Simulation summary

[r2SCAN] Ba3O9PaZr2 (P-3m1, trigonal): Ba 5d PDOS at EF (states/eV/Ba atom) = 0.047, Pa 6d PDOS at EF (states/eV/Pa atom) = 0.044, Pa 5f PDOS at EF (states/eV/Pa atom) = 2.32, Zr 4d PDOS at EF (states/eV/Zr atom) = 0.093, O 2p PDOS at EF (states/eV/O atom) = 0.001
[r2SCAN] Al2Ga2GeO8 (C2/m, monoclinic): energy offset between the first and second valence bands = 0.24 eV
[r2SCAN] Sr4Au3Bi (I4/mmm): Sr 4d PDOS at EF (states/eV/Sr atom) = 0.63, Au 5d PDOS at EF (states/eV/Au atom) = 0.036, Bi 6s PDOS at EF (states/eV/Bi atom) = 0.025, Bi 6p PDOS at EF (states/eV/Bi atom) = 0.28
[r2SCAN] AuPt4Y (F-43m, cubic): root-mean-square Fermi velocity = 0.66 ×10⁶ m/s, logarithmic average phonon frequency ω_log = 6.4 meV, root-mean-square phonon energy ħω_2 weighted by electron–phonon coupling = 9.3 meV, electron-phonon coupling constant λ times mean square phonon energy = 49 meV², median phonon energy weighted by α²F(ω)/ω = 5.9 meV, ħω_max = 31 meV
[r2SCAN+rVV10] Pnma Sr3GeO(010) on P21 HfZrO4(001) [ferroelectric hafnia (100)]: W_sep = 1.63 J m⁻², shortest distance across the interface = 1.92 Å, interface dipole = -1.06 eV
[r2SCAN] Na3Se6Ti2V (C2/m, monoclinic): Vzz(Ti) = 1.96 ×10²¹ V/m², quadrupole asymmetry parameter for titanium = 0.74, magnitude of the Ti quadrupole coupling constant = 11.7 MHz, highest Ti NQR frequency = 2.36 MHz, Vzz(V) = 3.08 ×10²¹ V/m², quadrupole asymmetry parameter for vanadium = 0.12
[r2SCAN] Co2N4Sr5 (P4/ncc, tetragonal), temp. 300 K: κph = 2.3 W/(m K), lattice contribution to thermal conductivity in the isotopically pure limit = 2.3 W/(m K), lattice thermal conductivity at a grain size of 100 nm = 1.6 W/(m K), lattice thermal diffusivity αL = 1.3 mm²/s, constant-volume volumetric heat capacity ρc_v = 1.72 MJ/(m³ K), heat-capacity-weighted phonon–phonon linewidth in per cent of frequency = 3.3
[HSE12s] CFeY2Zn (P4/mmm, tetragonal), +3.6% [110] uniaxial strain, lateral dimensions fixed: lowest optical phonon frequency at Γ (imaginary shown as negative) = 71.56 cm-1
[PBEsol] AlCaGa3N6Th (P1, triclinic), (1-10) surface plane: surface formation energy = 1.46 J m⁻²
[r2SCAN+rVV10] C4H13Cl2N5O2 (C2/c, monoclinic): elastic modulus c44 = 7.1 GPa, elastic modulus c55 = 10.8 GPa, elastic modulus c66 = 3.5 GPa, elastic modulus c15 = -1.9 GPa, elastic modulus c25 = 7.1 GPa, elastic modulus c35 = 15.7 GPa
[HSE06] Ag3F6Zn (P21/c, monoclinic): high-frequency dielectric constant ε∞ = 3.19, real part of the refractive index = 1.79, Δn = 0.201, normal-incidence reflectance below the band gap = 0.080, electronic polarizability = 13.7 Å³ per formula unit
[r2SCAN] HfNbCN (P4/mmm): volume per atom = 11.5 Å^3/atom
[r2SCAN+rVV10] MnSe3Sn2 (Pnma, orthorhombic): n(Mn 3d) per atom summed over filled states = 5.3, barycentre of the filled part of the Mn 3d band referenced to the valence band edge Ev = -3.28 eV, n(Sn 5s) per atom summed over filled states = 1.9, barycentre of the filled part of the Sn 5s band referenced to the valence band edge Ev = -6.17 eV, n(Sn 5p) per atom summed over filled states = 1.7, n(Se 4p) per atom summed over filled states = 4.7
[a hybrid's calculation of manganese's light (HSE06 ΔSCF on r2SCAN+U's structure, scaled to measurement)] Al2Mg25O28 (R-3m, rhombohedral): Mn²⁺ emission energy = 1.94 eV
[PET-MAD-S 1.6 (machine-learned potential)] AsS2Sc (P1, triclinic) (remark: without LO-TO splitting): ω_max(Γ) = 370 cm-1
[r2SCAN+rVV10] C26H22Ag2F14O4S2 (P-1): layer thickness z_max − z_min from atomic coordinates = 13.64 Å, interlayer distance in the bulk crystal = 13.02 Å, minimum interatomic separation between neighbouring layers = 2.36 Å